Simulation summary

Formula  Symmetry  System  experimental value  Functional  Remark  Result
Ta2VPt  Ama2  -  -  PBEsol  -  density 15.93 g/cm3; electronic density of states at the Fermi level N(EF) 1.36 per eV per atom
MnCl3  Cc  -  -  r2SCAN+U  -  E_f -1.21 eV/atom
Mn₃Fe₂O₄F₄  #160  -  -  r2SCAN+U  -  density 4.20 g/cm3; decomposition energy ΔEd (compound minus competing phases) 98 meV/atom
TiCo₂Bi  #225  -  -  PET-OMat-S (machine-learned potential)  doubtful: the cell is unstable against strain in DFT  elastic constant C11 109.2 GPa; elastic constant C12 131.0 GPa; elastic constant C44 23.07 GPa
stishovite (SiO₂)  -  -  shear modulus = 220 GPa (stishovite, 298 K, Voigt-Reuss-Hill average), Young's modulus = 536.16 GPa (stishovite, 298 K, isotropic aggregate average from single-crystal elastic constants), C11 = 453 GPa (stishovite (rutile structure), 298 K), C12 = 211 GPa (stishovite (rutile structure), 298 K), C13 = 192 GPa (single crystal, Brillouin scattering), C33 = 775 GPa (stishovite, Brillouin scattering)  PBEsol  -  G_VRH 211.6 GPa; E_VRH 511.9 GPa; elastic constant C11 424.9 GPa; elastic constant C12 200.2 GPa; elastic constant C13 184.5 GPa; elastic constant C33 716.4 GPa
beta-TeI  -  -  density = 5.56 g/cm³ (β, single crystal, X-ray density, X-ray diffraction)  r2SCAN+rVV10  -  density 5.46 g/cm3; decomposition energy ΔEd (compound minus competing phases) -4 meV/atom; E_coh per atom 2.07 eV/atom
LiMgPdSi  #216  -  -  r2SCAN with the coupling to phonons  -  γ (r2SCAN) 3.70 mJ/(mol K²)
Cu2ZnTiS4  I-42m  -  -  PBEsol  doubtful  mean high-frequency relative permittivity 11.44
hexagonal TaB₂  -  -  -  r2SCAN  -  300 K resistivity of 8-nm-wide square nanowires calculated with the r²SCAN functional 18.7 μΩ·cm
CaMnSi  #129  -  -  PBE  -  density 3.40 g/cm3; decomposition energy ΔEd (compound minus competing phases) 45 meV/atom; E_coh per atom 3.83 eV/atom; electronic density of states at the Fermi level N(EF) 0.40 per eV per atom
K₄SnSe₄  #62  point defect As_{Se}  -  r2SCAN+rVV10, against HSE06's band edges  -  ionization energy of the deepest defect level, measured from the nearer band edge 1.16 eV; donor level below the CBM 2.06 eV; EA − EV of the dopant 1.51 eV
PbMg₂N₂  #164  -  -  CHGNet 0.3.0+D3(BJ) (machine-learned potential)  -  mean atomic volume 14.1 Å³/atom
TiVSiC  #164  -  -  r2SCAN  -  E_f -0.72 eV/atom
AgSn3  I4/mmm  -  -  PBEsol  -  incompressibility 63 GPa
TlAsO₃  #148  -  -  r2SCAN  -  optical dielectric constant calculated with r2SCAN 3.47
NiAs-type SnCu  #194  +1.2% (0001) biaxial strain  -  PBEsol  -  intrinsic resistivity at 300 K 5.9 μΩ·cm